Calculated properties

At the r2SCAN meta-GGA level, Ba₂SrRe₂N₆ (C2/m) shows an average volume of barium atoms by Bader partitioning of 26.1 Å³, an average volume of strontium atoms by Bader partitioning of 17.4 Å³, an average volume of rhenium atoms by Bader partitioning of 16.0 Å³ and an average volume of nitrogen atoms by Bader partitioning of 18.7 Å³. At the SCAN+rVV10 level, Ti₃Pt₂NiSi₃ (Cm) (remark: doubtful) shows an electron effective mass of 2.62 m_0. At the HSE06 hybrid DFT level, BeGeN₂ (Pna2₁) shows a calculated band gap of 5.03 eV. Measurements on BeGeN2 (Pmc21) find a band gap of 4.9 eV (powder, diffuse reflectance). At the r2SCAN+rVV10 with HSE06 band edges level, TlBr (100) covered by ZrTe₃ (001) (remark: this method failed a lab check: a barrier's change between two metals on one substrate) shows a φ_Bn of 1.73 eV and a φ_Bp of 0.120 eV. According to GGA-PBEsol, Cs₂FeBrF₆ (I4/mmm) (AFM stacking of FM (001) layers) (remark: doubtful: the cells may differ in a second way, such as a distortion that only some of them made, so their differences needn't come from the stated change) has a volume of 19.8 A^3/atom. According to SOGGA11, a neutral P self-interstitial in PdPS (palladium phosphide sulfide) (P2₁3) (24-atom simulation cell) has a D(E) averaged from about 0.4 eV below to about 0.4 eV above E_F of 0.438 states/eV per atom. According to derived from HSE06, and from the study of self-trapping (r2SCAN, with the carrier's self-interaction removed), with any spin-orbit correction, Cs4NaSnWO3F9 (Pm) has a calculated electron polaron level relative to the valence band maximum, with any spin-orbit correction to E_g of 1.79 eV. According to r2SCAN+rVV10, CrTaS₄ (P2/m) has a shortest Cr–S bond length of 2.40 Å and a shortest Ta–S bond length of 2.42 Å. According to GGA-PBEsol, LaAgMgAl₄ (P4/mmm) has a minimum optical phonon frequency ω_min at the Γ point (imaginary modes negative) of 88.88 cm^-1. According to r2SCAN+DMFT at 600 K with a fixed double counting, ZrNbMn₄ (R3m) (double counting: fixed, bands: r2scan, kelvin: 600) has a percentage of magnetic-ion-derived states at the poorer edge of the DMFT gap E_g, reported as 0 if E_g is zero or set by a wide band of 0.00 %. At the HSE06 hybrid DFT level, CaNb₂O₆ (calcium metaniobate) (C2/m) shows an ε_inf of 3.75, a refractive index of 1.94, a n_max − n_min of 0.186, a below-gap reflectance of 0.102 and an α_e of 14.2 Å³ per formula unit. In the lab, CaNb2O6 (fersmite, Pbcn) shows a refractive index of 2.07 (at 589 nm, least principal value, natural mineral, about 6 wt% rare-earth oxides and 2 wt% TiO2). At the r2SCAN meta-GGA level, YNi₂Zn₁₀ (Cmcm) shows a mean Bader effective charge Q_B of Y of 1.66 e, a mean Bader effective charge Q_B of Ni of -0.50 e and a mean Bader effective charge Q_B of Zn of -0.07 e.